1. K4MnN3 (P-1): r2SCAN meta-GGA computed E_gap 0.00 eV
2. Pb2SnClF5 (Cm, no. 8): r2SCAN+rVV10 computed E_gap 3.34 eV
3. ThPd2Si2, slab model of the (100) surface, ≈10 Å thick, Pd → Fe substitution at the outermost Pd sites: GGA-PBEsol computed E_gap 0.00 eV
4. CaHg2F6 (P-62m, no. 189), start: r²SCAN: GW (G0W0 from r2SCAN) computed E_gap 4.35 eV
5. YBiAl2Se6 (Pm, no. 6): DD-r2SCANH with spin-orbit coupling computed E_gap 1.98 eV
6. Ta4W4NiSe (P4/nmm): r2SCAN+rVV10 computed E_gap 0.00 eV
7. Co2PtS3 (P-4m2): r2SCAN+rVV10 computed E_gap 0.66 eV
8. wurtzite MgS (P6_3mc, no. 186): GGA-PBEsol computed E_gap 3.31 eV
9. BeZnSeTe (R3m, no. 160): HSE06 hybrid DFT computed E_gap 2.52 eV
10. alpha-quartz SiO2 (P3221): r2SCAN meta-GGA computed E_gap 6.60 eV [measured: band gap = 9.0 eV (quartz, approximate)]
11. tetragonal perovskite PbTiO3: GW (G0W0 from PBE) computed E_gap 3.55 eV
12. HgAu2TeS (P3_1, no. 144): HSE06 hybrid DFT computed E_gap 2.69 eV
13. InGa3Al2N6 (Cm), -1% uniaxial strain along [010]: GGA-PBE computed E_gap 1.64 eV
14. Ga2BiSe4 (P4/nnc, no. 126): HSEsol computed E_gap 2.74 eV
15. Rb2SeCl6 (Fm-3m, no. 225), start: r²SCAN: GW (G0W0 from r2SCAN) computed E_gap 4.18 eV
16. CdAlInSe4 (I-4): HSE06 hybrid DFT computed E_gap 2.40 eV
17. LiTbS2 (R-3m): HSE06 hybrid DFT (remark: 4f levels left out) computed E_gap 2.66 eV
18. MoSI (F-43m, no. 216): HSE06 with spin-orbit coupling computed E_gap 1.66 eV
19. CsPt2P (P4/nmm): r2SCAN meta-GGA computed E_gap 0.00 eV
20. CaV2O6 (C2/m, no. 12): r2SCAN meta-GGA computed E_gap 3.20 eV
21. NaLuS2 (R-3m, no. 166), under +3.6% shear between [1-100] and [11-20]: HSE06@PBE computed E_gap 3.31 eV
22. Hg(SCN)2 (C2/m, no. 12): HSE06 hybrid DFT computed E_gap 3.43 eV
23. Ca26MgO27 (Fm-3m, no. 225): HSE06 hybrid DFT computed E_gap 5.36 eV
24. PbP (I4mm): r2SCAN meta-GGA computed E_gap 0.00 eV
25. BeZn2S2Se (P3m1): PBEsol+U computed E_gap 2.02 eV
26. TlYZrS6 (Imm2, no. 44): r2SCAN+rVV10 computed E_gap 1.20 eV
27. CaGaGeH (P3m1, no. 156): HSE06 hybrid DFT computed E_gap 0.89 eV
28. orthorhombic SnF2: HSE06 hybrid DFT computed E_gap 4.21 eV
29. K2MgI4 (I4/mmm, no. 139): optB88-vdW computed E_gap 2.31 eV
30. LiCaMgSiN3 (C2/m): HSE06 hybrid DFT computed E_gap 4.19 eV [measured: LiCaMgSiN3 (C2/m): band gap = 4.6 eV (powder, doped, UV/vis reflectance edge)]
31. cubic CdSe (F-43m, no. 216), (111) in-plane biaxial strain of +0.8%: PBE0@PBE computed E_gap 2.01 eV [measured: unstrained CdSe (sphalerite, F-43m): band gap = 1.7 eV (300 K, direct)]
32. Pt2Ga3 (P-3m1), -0.75% biaxial strain in the (0001) plane: PBE+SOC computed E_gap 0.00 eV